- Ga3Te4 (Fd-3m): PBEsol calculated band gap 0.00 eV
- HoAu (Cmcm): PBE (remark: 4f levels left out) calculated band gap 0.00 eV
- AlSCl (Iba2): HSE06 calculated band gap 5.68 eV
- RbTaWO6 (Imma): HSE06 calculated band gap 4.24 eV [experiment: RbTaWO6 (Fd-3m): band gap 3.8 eV (powder)]
- CsNbWO6 (Imma): HSE06 calculated band gap 4.15 eV [experiment: CsNbWO6 (alloy, Fd-3m): band gap 3.5 eV (diffuse reflectance)]
- B2AsSb (R3m), under 2 GPa pressure: HSE06@PBE calculated band gap 1.22 eV
- Zn2Se4O9 (P-1): r2SCAN+rVV10 calculated band gap 2.27 eV
- MgO (Fm-3m): PBE0@PBE calculated band gap 7.20 eV [experiment: band gap 7.8 eV (rock-salt, approximate)]
- Ag3O (P63/mcm): r2SCAN calculated band gap 0.00 eV
- TiGeO4 (Cmmm), (010) facet, slab thickness = 12.9 Å: PBEsol calculated band gap 1.39 eV
- PtS (P42/mmc), +1.5% uniaxial strain along [001]: GW (G0W0@PBE) calculated band gap 0.99 eV [experiment: PtS (tetragonal, B17, P42/mmc): band gap 0.64 eV (polycrystal, thermal gap, p-type)]
- NaNbV2O8 (P21): r2SCAN+rVV10 calculated band gap 2.26 eV